Computed values

We ran r2SCAN+rVV10 on Fm-3m CoSi₂(110)/P6₃/mmc Ru(10-11), coincidence cell 3 and found that its work of separation (WoS) is 4.85 J m-2, its minimum distance across the interface d_min is 2.35 Å and its work function difference (CoSi₂ minus Ru) is 0.0218 eV. When holes in CsLiBr2 (space group P4/nmm) is calculated with HSE06+SOC, the peak relaxation-time-normalized power factor at 300 K is 21 ×10¹⁰ W/(m K² s), the peak relaxation-time-normalized power factor at 600 K is 42 ×10¹⁰ W/(m K² s) and the peak relaxation-time-normalized power factor at 900 K is 53 ×10¹⁰ W/(m K² s). We ran r²SCAN on SrAg₂ZnIn (space group Imm2) and found that its absolute value of the nuclear quadrupole coupling constant of zinc is 7.18 MHz, its frequency of the uppermost Zn NQR line is 2.07 MHz, its V_zz at the In nucleus is 5.77 ×10²¹ V/m², its EFG asymmetry parameter η at the In site is 0.98, its absolute value of the nuclear quadrupole coupling constant of indium is 108 MHz and its frequency of the uppermost In NQR line is 16.4 MHz. We ran r2SCAN+rVV10 shifted to the HSE06 gap on C4H7I2NS2 (space group Cc) and found that its principal refractive index at 589 nm (63° from a) is 1.93, its n_b(589 nm) is 2.28 and its principal refractive index at 589 nm (axis inclined 27° to c) is 2.50. We ran r²SCAN on ScS (space group P63/mmc) and found that its ratio of absorption cross-section to particle volume for a small sphere suspended in water at wavelengths of 400 to 700 nm is 36 μm²/μm³ and its ratio of absorption cross-section to particle volume for a small sphere suspended in water at wavelengths of 700 to 1350 nm is 9.3 μm²/μm³. We ran r²SCAN on Cu₂ZnSiSe₂S₂ (space group C2) (remark: signs depend on the cell's orientation) and found that its piezoelectric charge constant (d14) is 0.0 pC/N, its piezoelectric charge constant (d16) is 0.8 pC/N, its piezoelectric charge constant (d21) is 0.6 pC/N, its piezoelectric charge constant (d22) is 0.2 pC/N, its piezoelectric charge constant (d23) is -0.6 pC/N and its piezoelectric charge constant (d25) is -0.2 pC/N. We ran r²SCAN on MgZnO₂ (space group P4/nmm) (ε_biax = -2% in the (001) plane) and found that its computed E_g (direct) is 3.837 eV. When MgZnO2 (alloy, P63mc) is measured, the band gap is 4.5 eV (film). When Ni₂Sn₂Al (space group P-3m1) is calculated with vdW-DF2 (remark: doubtful: it includes the strain energy of another functional's geometry), the E_f is 0.1 eV atom⁻¹. When nitrogen on the oxygen site (N_O) in huntite-type holmium aluminum borate (site 9e, (x, y, z) = (0.59, 0, 0.5), μ limit with the lowest defect E_form) is calculated with r2SCAN with HSE06 band edges (remark: further charges may be stable), the formation energy at the VBM for charge state 0 is 2.89 eV and the formation energy at the VBM for charge state -1 is 5.79 eV. We ran HSE06+SOC on electrons as charge carriers in Rb₂NaRhF₆ (space group Fm-3m) and found that its Seebeck coefficient S at T = 300 K and doping concentration 1e+18 cm⁻³ is -677 uV/K, its Seebeck coefficient S at T = 300 K and doping concentration 1e+19 cm⁻³ is -478 uV/K, its Seebeck coefficient S at T = 300 K and doping concentration 1e+20 cm⁻³ is -284 uV/K and its Seebeck coefficient S at T = 300 K and doping concentration 1e+21 cm⁻³ is -112 uV/K. When BaSnBiTaO₆ (space group Cm) is calculated with r2SCAN+rVV10, the electron band mass is 0.67 m_e. When LaV2Ge2 (space group I4/mmm) is calculated with r²SCAN, the mean atoms-in-molecules (AIM) charge on La is 1.46 e, the mean atoms-in-molecules (AIM) charge on V is 0.70 e and the mean atoms-in-molecules (AIM) charge on Ge is -1.43 e.